Experimental results

Measurements on CoTi (Pm-3m, 298 K) yield a formation enthalpy of -83 kJ/mol.